DFT results

[PBEsol on HSE06 bands + spin-orbit coupling] GaBP2 (space group R3m), +1.5% uniaxial strain along [11-20]: direction-averaged μ_e at 300 K = 568.3 cm2/V·s, electron mobility parallel to the applied stress at 300 K = 733.7 cm2/V·s, average μ_e perpendicular to the stress direction at T = 300 K = 485.6 cm2/V·s, directionally averaged hole mobility at 300 K = 624.4 cm2/V·s, longitudinal hole mobility μ_h (along the stress, T = 300 K) = 447.4 cm2/V·s, average hole mobility perpendicular to the stress at 300 K = 712.9 cm2/V·s
[PBEsol on HSE06 bands + spin-orbit coupling] ScGaN2 (space group #166), (0001) plane strained biaxially by +0.5%: direction-averaged μ_e at 300 K = 264.5 cm2/V·s, average electron mobility μ_e parallel to the strain plane at 300 K = 255.7 cm2/V·s, cross-plane electron mobility (normal to the strained plane, 300 K) = 282.0 cm2/V·s, directionally averaged hole mobility at 300 K = 112.4 cm2/V·s, mean in-plane hole mobility at 300 K (plane of strain) = 48.51 cm2/V·s, p-type carrier mobility at 300 K, perpendicular to the plane of applied strain = 240.1 cm2/V·s
[PBEsol on HSE06 bands + spin-orbit coupling] Ge, external pressure of 2 GPa: direction-averaged μ_e at 300 K = 3142 cm2/V·s, directionally averaged hole mobility at 300 K = 1946 cm2/V·s [experimental value: Ge (Fd-3m) at ambient pressure: electron mobility 3900 cm²/(V s) (low field), hole mobility 1900 cm²/(V s) (295 K)]
[PBEsol on HSE06 bands + spin-orbit coupling] SrMg2N2 (space group #164): direction-averaged μ_e at 300 K = 277.7 cm2/V·s, basal-plane electron mobility at 300 K = 254.2 cm2/V·s, 300 K electron mobility along the crystallographic c-axis = 324.7 cm2/V·s, average electron mobility μ_e parallel to the strain plane at 300 K = 254.2 cm2/V·s, cross-plane electron mobility (normal to the strained plane, 300 K) = 324.7 cm2/V·s
[PBEsol on HSE06 bands + spin-orbit coupling] Ga2AlN3 (space group P3m1): direction-averaged μ_e at 300 K = 1330 cm2/V·s, basal-plane electron mobility at 300 K = 1326 cm2/V·s, 300 K electron mobility along the crystallographic c-axis = 1338 cm2/V·s, directionally averaged hole mobility at 300 K = 59.21 cm2/V·s, 300 K ab-plane hole mobility μ_h = 81.16 cm2/V·s, out-of-plane (c-axis) hole mobility at 300 K = 15.31 cm2/V·s
[PBEsol on HSE06 bands + spin-orbit coupling] cubic antiperovskite Sr3NSb, (111) plane strained biaxially by +1.6%: direction-averaged μ_e at 300 K = 126.9 cm2/V·s, average electron mobility μ_e parallel to the strain plane at 300 K = 126.4 cm2/V·s, cross-plane electron mobility (normal to the strained plane, 300 K) = 128.0 cm2/V·s, directionally averaged hole mobility at 300 K = 138.1 cm2/V·s, mean in-plane hole mobility at 300 K (plane of strain) = 123.2 cm2/V·s, p-type carrier mobility at 300 K, perpendicular to the plane of applied strain = 168.0 cm2/V·s
[PBEsol on HSE06 bands + spin-orbit coupling] zinc-blende BP (space group #216), (001) plane strained biaxially by +1.5%: direction-averaged μ_e at 300 K = 2087 cm2/V·s, average electron mobility μ_e parallel to the strain plane at 300 K = 2922 cm2/V·s, cross-plane electron mobility (normal to the strained plane, 300 K) = 415.8 cm2/V·s, directionally averaged hole mobility at 300 K = 4529 cm2/V·s, mean in-plane hole mobility at 300 K (plane of strain) = 5077 cm2/V·s, p-type carrier mobility at 300 K, perpendicular to the plane of applied strain = 3431 cm2/V·s [experimental value: unstrained BP (F-43m): electron mobility 120 cm²/(V s) (300 K, drift mobility, purest material), hole mobility 500 cm²/(V s) (300 K, drift mobility, purest material)]
[PBEsol on HSE06 bands + spin-orbit coupling] InGaN2 (space group #166), +3% axial strain in the [0001] direction (remark: doubtful): direction-averaged μ_e at 300 K = 512.6 cm2/V·s, electron mobility parallel to the applied stress at 300 K = 545.0 cm2/V·s, average μ_e perpendicular to the stress direction at T = 300 K = 496.4 cm2/V·s, directionally averaged hole mobility at 300 K = 60.64 cm2/V·s, longitudinal hole mobility μ_h (along the stress, T = 300 K) = 27.76 cm2/V·s, average hole mobility perpendicular to the stress at 300 K = 77.08 cm2/V·s